{"formula": "Mg4Au5In", "sg": "P4/mmm", "xc": "r2SCAN", "energy above hull [meV/atom]": 23, "cohesive energy [eV/atom]": 3.16, "states at Fermi level [per eV per atom]": 0.27, "unenhanced Sommerfeld coefficient [mJ/(mol K²)]": 6.3, "density [g/cm³]": 11.02, "formation energy with spin-orbit coupling [eV/atom]": -0.526}
{"formula": "defect chalcopyrite HgAl₂Se₄", "xc": "PBEsol", "mean linear thermal expansion coefficient at 300 K [10⁻⁶/K]": 8.259, "mean Grüneisen parameter at 300 K": 0.600, "heat capacity at constant pressure at 300 K [J/(mol K)]": 161.77, "entropy at 298.15 K [J/(mol K)]": 256.20}
{"formula": "Hf2NbC2", "sg": "C2/c", "xc": "r2SCAN, harmonic, at constant volume", "harmonic heat capacity at 298 K by r2SCAN [J/(mol K)]": 98.0}
{"formula": "Y3AlO", "sg": "Pm-3m", "xc": "r2SCAN", "lowest optical phonon at the zone centre (negative if imaginary) [cm⁻¹]": 151.6, "mean linear thermal expansion coefficient at 300 K [10⁻⁶/K]": 11.12, "mean Grüneisen parameter at 300 K": 1.628, "heat capacity at constant pressure at 300 K [J/(mol K)]": 117.85, "entropy at 298.15 K [J/(mol K)]": 154.75}
{"formula": "BaMg₄Mn₆O₁₅", "sg": "#229", "xc": "r2SCAN+U", "energy above hull [meV/atom]": 2, "states at Fermi level [per eV per atom]": 0.06, "unenhanced Sommerfeld coefficient [mJ/(mol K²)]": 3.6, "density [g/cm³]": 4.72}
{"formula": "Sr₂MgIr₂", "sg": "#71", "xc": "r2SCAN", "energy above hull [meV/atom]": 46, "cohesive energy [eV/atom]": 4.21, "states at Fermi level [per eV per atom]": 0.54, "unenhanced Sommerfeld coefficient [mJ/(mol K²)]": 6.35, "density [g/cm³]": 8.09, "formation energy with spin-orbit coupling [eV/atom]": -0.290}
{"formula": "SrCaFe₄Ge₄", "sg": "#65", "xc": "PBEsol+DMFT", "electronic heat capacity coefficient γ [mJ/(mol K²)]": 122.9}
{"formula": "amorphous 50.4B₂O₃–49.6CaO (mol%)", "xc": "r2SCAN+rVV10", "remark": "a learned potential made the glass", "vibrational entropy at 300 K [k_B per atom]": 1.73, "zero-point energy [meV/atom]": 110}
{"formula": "Ba₂Sn₂Sb₂P", "sg": "#12", "xc": "r2SCAN+rVV10", "energy above hull [meV/atom]": 60, "cohesive energy [eV/atom]": 3.66, "states at Fermi level [per eV per atom]": 0.27, "unenhanced Sommerfeld coefficient [mJ/(mol K²)]": 4.48, "density [g/cm³]": 5.67, "formation energy with spin-orbit coupling [eV/atom]": -0.726}
{"formula": "Ca4RhSb", "sg": "C2/c", "xc": "r2SCAN", "energy above hull [meV/atom]": 47, "cohesive energy [eV/atom]": 3.39, "states at Fermi level [per eV per atom]": 0.36, "unenhanced Sommerfeld coefficient [mJ/(mol K²)]": 5.04, "density [g/cm³]": 3.52, "formation energy with spin-orbit coupling [eV/atom]": -0.669}
{"formula": "Sc₃VN₄", "sg": "#13", "xc": "PBEsol+DMFT", "electronic heat capacity coefficient γ [mJ/(mol K²)]": 22.504}
{"formula": "Sc₄CuGa₃", "sg": "#166", "xc": "r2SCAN", "energy above hull [meV/atom]": 48, "cohesive energy [eV/atom]": 4.13, "states at Fermi level [per eV per atom]": 0.68, "unenhanced Sommerfeld coefficient [mJ/(mol K²)]": 12.88, "density [g/cm³]": 5.14}
{"formula": "Ni2AuZn8", "sg": "C2/m", "xc": "r2SCAN", "energy above hull [meV/atom]": 40, "cohesive energy [eV/atom]": 2.39, "states at Fermi level [per eV per atom]": 0.29, "unenhanced Sommerfeld coefficient [mJ/(mol K²)]": 7.5, "density [g/cm³]": 9.44, "formation energy with spin-orbit coupling [eV/atom]": -0.168}
{"formula": "HfZrAuN", "sg": "Cmcm", "xc": "r2SCAN", "energy above hull [meV/atom]": 8, "cohesive energy [eV/atom]": 6.36, "states at Fermi level [per eV per atom]": 0.24, "unenhanced Sommerfeld coefficient [mJ/(mol K²)]": 2.32, "density [g/cm³]": 12.66, "formation energy with spin-orbit coupling [eV/atom]": -1.308}
{"formula": "TbNiIn₂", "sg": "#63", "xc": "r2SCAN", "energy above hull [meV/atom]": 0.0, "states at Fermi level [per eV per atom]": 0.43, "unenhanced Sommerfeld coefficient [mJ/(mol K²)]": 4.08, "density [g/cm³]": 9.01}
{"formula": "KNaGdTaO5", "sg": "P4/nmm", "xc": "r2SCAN", "isochoric heat capacity (50 K) [J/(mol K)]": 41.4, "isochoric heat capacity (100 K) [J/(mol K)]": 93.6, "isochoric heat capacity (200 K) [J/(mol K)]": 152.1, "isochoric heat capacity (298 K) [J/(mol K)]": 180.9, "isochoric heat capacity (600 K) [J/(mol K)]": 210.6, "isochoric heat capacity (1000 K) [J/(mol K)]": 219.6}
{"formula": "La₄Ir₂Pt", "sg": "#122", "xc": "r2SCAN", "energy above hull [meV/atom]": 0.0, "cohesive energy [eV/atom]": 6.01, "states at Fermi level [per eV per atom]": 0.17, "unenhanced Sommerfeld coefficient [mJ/(mol K²)]": 2.87, "density [g/cm³]": 10.17, "formation energy with spin-orbit coupling [eV/atom]": -0.871}
{"formula": "Tl₃Ce₂SnS₆", "sg": "#12", "xc": "r2SCAN+rVV10", "energy above hull [meV/atom]": 16, "cohesive energy [eV/atom]": 4.42, "states at Fermi level [per eV per atom]": 0.89, "unenhanced Sommerfeld coefficient [mJ/(mol K²)]": 25.3, "density [g/cm³]": 6.14, "formation energy with spin-orbit coupling [eV/atom]": -1.239}
{"formula": "Ba4AgIn", "sg": "P4/mmm", "xc": "r2SCAN", "energy above hull [meV/atom]": 38, "cohesive energy [eV/atom]": 2.52, "states at Fermi level [per eV per atom]": 0.76, "unenhanced Sommerfeld coefficient [mJ/(mol K²)]": 10.74, "density [g/cm³]": 4.59}
{"formula": "C₈H₁₂FeK₂N₁₂", "sg": "#148", "xc": "r2SCAN+rVV10", "isochoric heat capacity (50 K) [J/(mol K)]": 130, "isochoric heat capacity (100 K) [J/(mol K)]": 231, "isochoric heat capacity (200 K) [J/(mol K)]": 368, "isochoric heat capacity (298 K) [J/(mol K)]": 458, "isochoric heat capacity (600 K) [J/(mol K)]": 609, "isochoric heat capacity (1000 K) [J/(mol K)]": 707}
{"formula": "Ta₃FeCo₇Sn", "sg": "#160", "case": "at 6 GPa", "xc": "PBEsol+DMFT", "electronic heat capacity coefficient γ [mJ/(mol K²)]": 56.50}
{"formula": "Pt3Si", "sg": "P4/mbm", "xc": "r2SCAN", "energy above hull [meV/atom]": 134, "cohesive energy [eV/atom]": 5.90, "states at Fermi level [per eV per atom]": 0.17, "unenhanced Sommerfeld coefficient [mJ/(mol K²)]": 1.60, "density [g/cm³]": 17.31, "formation energy with spin-orbit coupling [eV/atom]": -0.434, "observed": "Pt3Si (phase not stated): density 17.549 g/cm³ (X-ray), formation enthalpy -210.9 kJ/mol"}
{"formula": "Mg6Zr2NbPb3", "sg": "C2/m", "xc": "PBEsol+DMFT", "electronic heat capacity coefficient γ [mJ/(mol K²)]": 16.20}
{"formula": "LaMgSi", "sg": "#62", "xc": "r2SCAN", "energy above hull [meV/atom]": 34, "cohesive energy [eV/atom]": 4.01, "states at Fermi level [per eV per atom]": 0.48, "unenhanced Sommerfeld coefficient [mJ/(mol K²)]": 3.36, "density [g/cm³]": 4.33}
{"formula": "CoCu₂Al₄", "sg": "#8", "xc": "PBEsol+DMFT", "electronic heat capacity coefficient γ [mJ/(mol K²)]": 7.056}
{"formula": "PdInGa₅", "sg": "#123", "xc": "r2SCAN", "energy above hull [meV/atom]": 156, "cohesive energy [eV/atom]": 3.01, "states at Fermi level [per eV per atom]": 0.41, "unenhanced Sommerfeld coefficient [mJ/(mol K²)]": 6.72, "density [g/cm³]": 7.09}
{"formula": "B3 MgS", "case": "temperature: 300", "xc": "PET-OMAD, anharmonic (SCPH), at 300 K, on a structure that the potential relaxed and DFT didn't", "volume at 300 K by SCPH in a learned potential [Å³ per atom]": 22.72, "vibrational entropy at 300 K by SCPH in a learned potential [J/(mol K)]": 52.2, "observed": "MgS (Fm-3m): volume 17.61 Å³/atom (diffraction); MgS (niningerite, Fm-3m): standard entropy 50.3 J/(mol K) (298.15 K)"}
{"formula": "a-B₄₆H₃₈N₁₆ (ρ = 1.966 g/cm³)", "xc": "r2SCAN+rVV10", "remark": "a learned potential made the glass", "vibrational entropy at 300 K [k_B per atom]": 0.649, "zero-point energy [meV/atom]": 196}
{"formula": "Y₃Ru₂Au", "sg": "#123", "xc": "PBEsol+DMFT", "electronic heat capacity coefficient γ [mJ/(mol K²)]": 9.006}
{"formula": "Sr₃U₂PuN₆", "sg": "#12", "xc": "r2SCAN", "energy above hull [meV/atom]": 17, "cohesive energy [eV/atom]": 5.44, "states at Fermi level [per eV per atom]": 0.40, "unenhanced Sommerfeld coefficient [mJ/(mol K²)]": 11.3, "density [g/cm³]": 8.90, "formation energy with spin-orbit coupling [eV/atom]": -1.442}
{"formula": "Pd₂Bi", "sg": "#139", "xc": "r2SCAN", "energy above hull [meV/atom]": 31, "cohesive energy [eV/atom]": 3.73, "states at Fermi level [per eV per atom]": 0.39, "unenhanced Sommerfeld coefficient [mJ/(mol K²)]": 2.73, "density [g/cm³]": 12.56, "formation energy with spin-orbit coupling [eV/atom]": -0.170}
{"formula": "Hf₃S₄", "sg": "#65", "xc": "r2SCAN", "energy above hull [meV/atom]": 99, "cohesive energy [eV/atom]": 6.06, "states at Fermi level [per eV per atom]": 0.40, "unenhanced Sommerfeld coefficient [mJ/(mol K²)]": 6.58, "density [g/cm³]": 8.33, "formation energy with spin-orbit coupling [eV/atom]": -1.639}